First-principles data

Task: estimate the r2SCAN+rVV10 result for monoclinic Gd2I5 (No. 11).
Answer: ⟨q_Bader⟩(Gd) 1.66 e and ⟨q_Bader⟩(I) -0.67 e

Task: estimate the r2SCAN result for Ta3Nb4Pd (Pmmm).
Answer: Ta 5d electron count per atom (filled states) 4.0, occupied Ta 5d band center relative to the Fermi level -1.78 eV, Nb 4d electron count per atom (filled states) 4.3, occupied Nb 4d band center relative to the Fermi level -1.94 eV, Pd 4d electron count per atom (filled states) 9.1 and occupied Pd 4d band center relative to the Fermi level -4.03 eV

Q: What does derived from AMSET without the carriers' screening of phonons (r2SCAN's bands fitted to HSE06's, with spin-orbit coupling), and from the phonons' Boltzmann equation (r2SCAN) give for SrAlSiN3 (Cc) (temperature: 600, bands: hse06, carriers: holes, doping: 19)?
A: The p-type zT_max at 600 K with κ_lat extrapolated from 300 K is 0.0197.

Task: estimate the r2SCAN result for NaIrF6 (R-3).
Answer: hull distance 0.0 meV per atom, E_coh 3.76 eV/atom, ρ 4.71 g/cm^3 and ΔE_f with SOC -2.110 eV/atom

Q: What does r2SCAN give for tetragonal MoTaZr2 (No. 99)?
A: The ⟨q_Bader⟩(Zr) is 0.57 e, the ⟨q_Bader⟩(Ta) is -0.16 e and the ⟨q_Bader⟩(Mo) is -0.99 e.

Task: estimate the r2SCAN result for the hexagonal GaPtFe(10-12) surface (No. 194).
Answer: work function 4.73 eV

Q: What does r2SCAN give for MnIr3 (I4/mmm)?
A: The distance between nearest iridium atoms is 2.70 Å and the closest Mn–Ir contact distance is 2.70 Å.

Task: estimate the phonons at Γ and the response to a field (r2SCAN+rVV10) result for rhombohedral GaAsSe (No. 166) (temperature: 600, bands: hse06, carriers: electrons, doping: 19).
Answer: ε_s (AMSET input) 9.9 and ħω_po 26 meV

Q: What does r2SCAN give for tetragonal Zn2Ru2YB (No. 123)?
A: The unscreened free-carrier plasma energy ħω_p is 3.71 eV, the lowest bare plasma energy over all polarisations is 3.53 eV, the energy of the lowest plasmon mode is 4.92 eV, the energy width of the transparent range above the plasmon is 0.00 eV, the solar absorptance of an opaque sample is 48 % and the visible light transmission (VLT) through a 10 nm film is 28 %.

Q: What does SOGGA give for LaAg2Ga2 (I4/mmm)?
A: The computed band gap is 0.00 eV.

Task: estimate the r2SCAN result for orthorhombic Pt2Pd3Fe3 (No. 65).
Answer: stiffness matrix element C11 279 GPa, stiffness matrix element C12 150 GPa, stiffness matrix element C13 172 GPa, stiffness matrix element C22 271 GPa, stiffness matrix element C23 169 GPa and stiffness matrix element C33 259 GPa

Q: What does r2SCAN give for trigonal Sn2Pd2ScLa (No. 164)?
A: The Pd 4d electron count per atom (filled states) is 9.3, the occupied Pd 4d band center relative to the Fermi level is -3.28 eV, the Sn 5s electron count per atom (filled states) is 1.4, the occupied Sn 5s band center relative to the Fermi level is -7.63 eV, the Sn 5p electron count per atom (filled states) is 3.0 and the occupied Sn 5p band center relative to the Fermi level is -2.41 eV.

Q: What does r2SCAN+rVV10 give for tetragonal PbTe3 (No. 123)?
A: The D(E_F) with spin-orbit interaction is 0.37 per eV per atom.

Q: What does r2SCAN give for the monoclinic Au4AgMg(110) surface (No. 12) (top layer Au, then Ag)?
A: The work function is 4.60 eV.

Q: What does r2SCAN give for Ti8VSn2 (Immm)?
A: The Ti 3d electron count per atom (filled states) is 3.0, the occupied Ti 3d band center relative to the Fermi level is -1.33 eV, the V 3d electron count per atom (filled states) is 4.0, the occupied V 3d band center relative to the Fermi level is -1.54 eV, the Sn 5s electron count per atom (filled states) is 1.4 and the occupied Sn 5s band center relative to the Fermi level is -8.28 eV.

Task: estimate the HSE06 result for monoclinic SnHfS2Te2 (No. 8).
Answer: DOS within ~0.4 eV of E_F 0.201 states/eV per atom

Task: estimate the HSE12s result for PtAuAgZn (P4mm).
Answer: DOS within ~0.4 eV of E_F 0.235 states/eV per atom

Q: What does r2SCAN+rVV10 give for an excess electron self-trapped as a small polaron in orthorhombic InAsS3 (No. 62) (remark: no self-trapped carrier was found)?
A: The polaron binding energy is 0.00 eV.

Task: estimate the r2SCAN, against HSE06's band edges result for zinc at an interstitial site in rhombohedral InBi3O6 (No. 148).
Answer: donor level below the CBM 0.94 eV and ionization energy of the deepest defect level, measured from the nearer band edge 0.94 eV

Task: estimate the r2SCAN result for Ba4Cu2Au (P-1) (C2/m order).
Answer: lattice constant a 4.978 Å, unit-cell parameter b 8.079 Å, lattice constant c 8.215 Å, ρ 5.319 g/cm^3 and average nearest-neighbour interatomic distance 2.953 Å

Task: estimate the PBEsol result for orthorhombic InS (Pnnm).
Answer: lattice constant a 4.353 Å, unit-cell parameter b 10.69 Å, lattice constant c 3.946 Å, ρ 5.312 g/cm^3 and average nearest-neighbour interatomic distance 2.514 Å
When InS (Pnnm) is measured, a = 4.451, b = 10.65, c = 3.946 Å (orthorhombic, single crystal, 275 K, single-crystal X-ray diffraction, on the paper's own axes) and the density is 5.18 g/cm³.

Task: estimate the r2SCAN result for cubic GaZn7 (No. 225).
Answer: mean Zn Bader volume 14.5 Å³ and mean Ga Bader volume 16.2 Å³

Task: estimate the HSE06 result for hydrogen at an interstitial site in orthorhombic ZnBaTe2O7 (No. 40).
Answer: charge-state transition level (-/+) referenced to the VBM 2.51 eV and charge-state transition level (-/+) under the CBM 1.06 eV

Task: estimate the r2SCAN result for hexagonal In3PdSr3Ge2 (No. 189).
Answer: ⟨q_Bader⟩(Sr) 1.33 e, ⟨q_Bader⟩(Pd) -1.09 e, ⟨q_Bader⟩(In) -0.07 e and ⟨q_Bader⟩(Ge) -1.34 e

Task: estimate the HSE06 + spin-orbit coupling result for orthorhombic InSr3P3 (No. 62).
Answer: intrinsic a-axis thermopower at 900 K -516 μV/K, Seebeck coefficient S_b of the undoped material at 900 K -608 μV/K and undoped c-axis Seebeck coefficient at 900 K 280 μV/K

Q: What does HSE06 + spin-orbit coupling give for delafossite copper tantalum nitride (No. 166)?
A: The electrical conductivity per relaxation time σ/τ of the undoped material at 900 K is 0.0015 ×10¹⁸ per Ω m s.

Task: estimate the HSE06 result for the orthorhombic Ag2SbBS4(110) surface (No. 31) (top layer BS, then S, from the bulk band edges).
Answer: surface EA 4.15 eV

Q: What does r2SCAN give for tetragonal SnHfO4 (No. 88) (remark: elastically unstable)?
A: The stiffness matrix element C16 is 52.1 GPa.

Task: estimate the r2SCAN+rVV10 result for C6H2BrClI2 (P21).
Answer: ⟨q_Bader⟩(C) -0.05 e, ⟨q_Bader⟩(H) 0.10 e, ⟨q_Bader⟩(I) 0.17 e, ⟨q_Bader⟩(Br) -0.03 e and ⟨q_Bader⟩(Cl) -0.23 e

Q: What does r2SCAN + spin-orbit coupling give for hexagonal GaSrSbO (No. 186)?
A: The intrinsic a-axis thermopower at 900 K is -52 μV/K and the undoped c-axis Seebeck coefficient at 600 K is -343 μV/K.

Q: What does HSE12s give for L21 Fe2MnGa (Fm-3m) (remark: not the ground state; doubtful)?
A: The lowest Γ-point phonon frequency excluding acoustic modes (imaginary reported as negative) is 133.0 cm⁻¹.

Task: estimate the r2SCAN result for Mg2Co5InB2 (P4/mbm).
Answer: stiffness matrix element C11 221 GPa, stiffness matrix element C12 119 GPa, stiffness matrix element C13 89.5 GPa, stiffness matrix element C33 250 GPa, stiffness matrix element C44 115 GPa and stiffness matrix element C66 64.8 GPa